Au (fcc, Fm-3m, 4 atoms per cell, 298 K) | experimental | volume of the unit cell 67.82 Å³
NiFe2O4 (alloy, Fd-3m, Z = 8, room-temperature powder XRD) | experimental | volume of the unit cell 584.3 Å³
C (graphite, P63/mmc, 4 atoms per cell) | experimental | volume of the unit cell 35.03 Å³
Cs2AgBiBr6 (tetragonal double perovskite, I4/m, Z = 2, 30 K, neutron powder diffraction) | experimental | volume of the unit cell 703 Å³
Tl3InF6 (β, cubic, Fm-3m, 40 atoms per cell) | experimental | volume of the unit cell 776.9 Å³
NaTaO3 (Pnma, Z = 4, diffraction) | experimental | volume of the unit cell 250.8 Å³
ZnCO3 (G0_1 type, R-3c, hexagonal axes, Z = 6) | experimental | volume of the unit cell 279.3 Å³
BaUPO6F (P21/c, 40 atoms per cell, 193 K, diffraction) | experimental | volume of the unit cell 594.5 Å³